First-principles data

| Formula | Space group | Case | Method | Remark | Result | measured |
|---|---|---|---|---|---|---|
| sodium phosphide (Na4P3) | No. 63 | for T = 300 K | r2SCAN | - | cutoff frequency for 50% of the phonon heat transport in 100 nm grains 75 1/cm; cutoff frequency for 90% of the phonon heat transport in 100 nm grains 163 1/cm | - |
| Mg-Y-Sc-Ni compound MgYScNi2 | No. 119 | keeping the MgYScPt2 lattice | r2SCAN | - | softest optical mode frequency at q = 0 (negative if unstable) 68.67 1/cm | - |
| Cd3BeSeTe3 | Pmm2 | - | PBEsol | - | volume per atom 29.3 Å^3/atom | - |
| Li-Yb-Cd compound LiYb3Cd2 | No. 164 | - | r2SCAN | - | main component Vzz of the EFG tensor at Li -0.01 ×10²¹ V/m²; main component Vzz of the EFG tensor at Cd 1.52 ×10²¹ V/m²; quadrupole asymmetry parameter for cadmium 0.00 | - |
| scandium vanadium germanide (ScVGe) | No. 139 | - | r2SCAN | - | bulk resistivity times mean free path along the axis where the product is largest 64.6 ×10⁻¹⁶ Ω m² | - |
| wurtzite beryllium monoxide | No. 186 | B substituting for Be neighboring interstitial H (B_Be–H_i) | PBE0 | B_Be–H_i(-4) may not be converged | association energy ((B_Be-H_i)′′′′ from B_Be′′′ + H_i′, isolated defects minus complex) 0.70 eV | - |
| RbAgSnTe3 | P21/m | - | r2SCAN+rVV10 | - | main component Vzz of the EFG tensor at Sn -5.62 ×10²¹ V/m²; quadrupole asymmetry parameter for tin 0.02 | - |
| tetragonal TiSnO3 | - | - | HSE06 | - | theoretical minimum direct energy gap 3.33 eV; theoretical band gap with SOC 2.13 eV; theoretical SOC-corrected minimum direct gap 3.29 eV | TiSnO3 (R-3): band gap 1.82 eV (powder, diffuse reflectance) |
| InGeF5 | No. 71 | - | r2SCAN | - | ΔEf -2.39 eV/atom | - |
| strontium zinc molybdenum oxide (Sr2ZnMoO6) | No. 87 | Al substituting for Zn (Al_Zn) | HSE06 | further charges may be stable | (+/0) donor level above the valence band 3.30 eV; (+/0) donor level below the conduction band 0.34 eV | - |
| thallium uranium hafnium telluride (Tl2U2HfTe6) | No. 12 | - | r2SCAN+rVV10 | - | μ_U 2.69 μ_B; μ_Hf 0.12 μ_B | - |
| aluminum hafnium titanium nitride (AlHfTi2N4) | No. 10 | - | PET-OMat-S (machine-learned potential) | without LO-TO splitting | highest optical phonon frequency at Γ 651 1/cm | - |
| C13H12N4O2 | No. 2 | - | r2SCAN+rVV10 | - | energy above the ground-state hull 224 meV per atom; cohesive energy per atom 5.07 eV/atom; density 1.48 g/cm^3 | - |
| Sr-Y-Al compound Sr3YAl8 | No. 160 | - | r2SCAN | - | Al–Al nearest-neighbor distance 2.83 Å; shortest Y–Al bond length 3.31 Å; shortest Sr–Al bond length 3.33 Å | - |
| TiTaN | P3m1 | - | r2SCAN | - | width of the hyperbolic energy window 0.00 eV; chroma 3; lightness L* 77; a* (redness/greenness) -2; CIELAB b* 3; lowest plasma energy Ep over electric-field directions 3.13 eV | - |
| HfZrGa | P4/nmm | - | HSE06 | - | theoretical energy gap 0.00 eV | - |
| La-Pd-Sn compound LaPd6Sn4 | No. 187 | - | r2SCAN | - | width of the hyperbolic energy window 0.00 eV; chroma 5; lightness L* 77; a* (redness/greenness) -1; CIELAB b* 5; lowest plasma energy Ep over electric-field directions 3.27 eV | - |
| Ti-terminated Ti3SiC2(0001) (312 MAX structure) covered by Cu(111) | - | - | r2SCAN+rVV10 | - | work of separation 4.19 J m-2; min(W_sep, 2γ_metal) 3.71 J m-2; θc 0 degrees; film–substrate separation 2.30 Å | - |
| Cs4B9Se9 | No. 2 | - | r2SCAN+rVV10 shifted to the HSE06 gap | - | lowest photon energy with direct absorption coefficient α_dir ≥ 1 μm⁻¹ 3.49 eV; theoretical optical absorption onset relative to Eg 0.16 eV; lowest photon energy with direct absorption coefficient α_dir ≥ 10 μm⁻¹ 3.96 eV; direct-transition absorption coefficient α(589 nm) 0.00 per μm; photovoltaic efficiency limit of a 0.5 μm film from direct optical transitions 1.3 % | - |
| silver chromium vanadium sulfide (Ag2Cr2VS6) | No. 12 | - | r2SCAN shifted to the HSE06 gap | - | theoretical optical absorption onset relative to Eg 0.22 eV; lowest photon energy with direct absorption coefficient α_dir ≥ 10 μm⁻¹ 1.50 eV; direct-transition absorption coefficient α(589 nm) 10 per μm; photovoltaic efficiency limit of a 0.5 μm film from direct optical transitions 26.5 % | - |
| TmFePd6 | P4/mmm | (101) surface | r2SCAN | - | surface energy per unit area 1.74 J m-2 | - |
| In2TiF6 | P-3m1 | - | r2SCAN+U | - | shortest Ti–F bond length 1.88 Å; shortest In–F bond length 2.69 Å | - |
| ordered WTe1.5Se0.5 | No. 6 | - | r2SCAN+rVV10 | - | Se rms displacement from equilibrium along a, ⟨u_a²⟩^(1/2), at 298 K 0.088 Å; square root of the b-axis mean-square displacement of Se at 298 K 0.079 Å; rms displacement of Se along c at 298 K 0.090 Å | - |
| CaTaRu2 | P4/mmm | - | r2SCAN | - | calcium 3d density of states at the Fermi energy per eV per calcium atom 0.21; tantalum 5d density of states at the Fermi energy per eV per tantalum atom 0.26; ruthenium 4d density of states at the Fermi energy per eV per ruthenium atom 0.36 | - |
| Cu-Al compound Cu2Al3 | No. 164 | - | r2SCAN | - | Drude plasma energy 6.2 eV; Fermi-surface rms of the electron group velocity 1.06 ×10⁶ m/s; logarithmic moment ωln of the Eliashberg function 22 meV; root-mean-square phonon energy ħω_2 weighted by electron–phonon coupling 28 meV; λ⟨ω²⟩ 170 meV²; energy below which phonons contribute 50% of the EPC constant λ 23 meV | - |
| strontium bismuth nitride (Sr3BiN) | No. 194 | - | r2SCAN | - | r²SCAN bandgap excluding SOC 0.81 eV | Sr3BiN (Pm-3m): band gap 0.89 eV (powder, diffuse reflectance) |
| lead tungsten titanium oxide (Pb2WTiO6) | No. 12 | - | LDA | - | ΔEf -2.33 eV/atom | - |
| AlInN2(010) (Pmc21) [wurtzite (10-10)]/HfO2(010) (Pbca) | - | - | r2SCAN+rVV10 | - | work of separation 1.91 J m-2; minimum distance across the interface d_min 2.10 Å | - |
| NaLiZnH4 | Cmcm | - | r2SCAN | - | CBM effective mass 0.63 m_0 | - |
| HfZrTiNi2Pd2As4 | No. 6 | - | r2SCAN | - | ΔEf -0.82 eV/atom | - |
| tristrontium diphosphide (Sr3P2) | No. 122 | for T = 600 K | r2SCAN+rVV10 | - | median MFP of heat-carrying phonons 17 nm; κ-weighted median phonon speed 2.3 km s⁻¹; τ_median of heat-conducting phonons 5.7 ps | - |
| lanthanum gold silicide (La3Au2Si3) | No. 63 | - | r2SCAN | - | density of states at the Fermi level with spin-orbit coupling 0.79 per eV per atom | - |